## ErSF [P4/nmm, tetragonal]
HSE06 results
remark: 4f levels left out
calculated band gap: 2.14 eV

## lead technetium oxide (PbTc2O6) [P4/mmm, tetragonal]
r2SCAN results
largest atomic moment: 0.58 μB
magnetisation: 0.00 T
size of the spin polarisation at Fermi level: 0.0 %
lead of parallel spins over the best other order: -26 meV per magnetic atom

## Mg2Hg2In intermetallic [I4mm, tetragonal]
PBE results
formation energy: -0.15 eV/atom

## zirconium tin oxide (Zr3SnO8) [P2, monoclinic]
r2SCAN, of the electrons alone, at long wavelengths results
refractive index: 2.136
birefringence: 0.089

## KZn4P3 [R-3m]
r2SCAN results
density: 4.10 g/cm³
cohesive energy: 2.52 eV/atom

## ScInAl2N4 [P4mm]
SevenNet-l3i5+D3(BJ) (machine-learned potential) results
lowest optical phonon at the zone centre (negative if imaginary): -175.1 cm⁻¹

## niobium phosphide (NbP) [P63/mmc, hexagonal]
PW91 results
calculated band gap: 0.00 eV
observed: NbP (I41md): band gap 0 eV (a metal, no gap)

## LaZnPb intermetallic [P63/mmc, hexagonal]
r2SCAN results
volume: 27.2 Å³/atom

## sodium indium sulfide (NaInS2) [R-3m, rhombohedral]
PBEsol results
shear modulus (Hill average): 31.03 GPa
Young's modulus (Hill average): 77.49 GPa
elastic constant C11: 108.8 GPa
elastic constant C12: 36.90 GPa
elastic constant C13: 26.47 GPa

## MgGeN2 [I-42d]
r2SCAN results
density: 4.39 g/cm³
observed: MgGeN2 (Pna21): density 4.41 g/cm³ (X-ray density, X-ray powder diffraction)

## HfMoCN [P3m1], 1 + 1 superlattice
PBE results
volume: 11.5 Å³/atom

## BeNaBN2 [Ima2, orthorhombic]
r2SCAN, of the electrons alone, at long wavelengths results
refractive index: 1.933
birefringence: 0.355